Calculated properties

[DFT (r2SCAN)] Al4 Fe5 Gd1 in #47: highest magnetic moment on any atom = 7.29 Bohr magnetons, saturation magnetisation μ_0M_s = 0.35 T, abs(P(E_F)) = 42 %, FM stabilisation energy against the most favourable competing order = -33 meV per magnetic atom
[DFT (r2SCAN)] Gd2 O12 W3 in #198 (remark: the magnetic order is undecided): highest magnetic moment on any atom = 6.86 Bohr magnetons, saturation magnetisation μ_0M_s = 0.00 T, FM stabilisation energy against the most favourable competing order = 0.0 meV per magnetic atom
[DFT (r2SCAN)] TiMo3N4 in Pm-3m: highest magnetic moment on any atom = 0.88 Bohr magnetons, saturation magnetisation μ_0M_s = 0.08 T, abs(P(E_F)) = 4 %, FM stabilisation energy against the most favourable competing order = -35 meV per magnetic atom
[r2SCAN+U] Bi1 Cr1 O3 in #161: highest magnetic moment on any atom = 2.40 Bohr magnetons, saturation magnetisation μ_0M_s = 0.00 T, FM stabilisation energy against the most favourable competing order = -17 meV per magnetic atom [observed: Bi1 Cr1 O3 (C2/c): saturation moment per atom 0.01 μB (in a saturating field, approximate weak net moment of antiferromagnet, below 120 K); Bi1 Cr1 O3 (monoclinic distorted perovskite, C2/c): ordered moment 2.55 μB (powder, for Cr, neutron diffraction)]
[r2SCAN+rVV10] U3O8 in Cmcm: highest magnetic moment on any atom = 0.88 Bohr magnetons, saturation magnetisation μ_0M_s = 0.00 T, FM stabilisation energy against the most favourable competing order = -7 meV per magnetic atom
[DFT (r2SCAN)] Cd1 Ni4 Tb1 in #216 (remark: 4f moments left out; the magnetic order is undecided): highest magnetic moment on any atom = 0.21 Bohr magnetons, saturation magnetisation μ_0M_s = 0.09 T, abs(P(E_F)) = 32 %, FM stabilisation energy against the most favourable competing order = 2 meV per magnetic atom
[DFT (r2SCAN)] Co8 Ni1 in #139: highest magnetic moment on any atom = 1.97 Bohr magnetons, saturation magnetisation μ_0M_s = 1.87 T, abs(P(E_F)) = 63 %, FM stabilisation energy against the most favourable competing order = 201 meV per magnetic atom
[DFT (r2SCAN)] F48 Mn1 Pb7 Rb24 in #2: highest magnetic moment on any atom = 2.44 Bohr magnetons, saturation magnetisation μ_0M_s = 0.00 T, FM stabilisation energy against the most favourable competing order = -9 meV per magnetic atom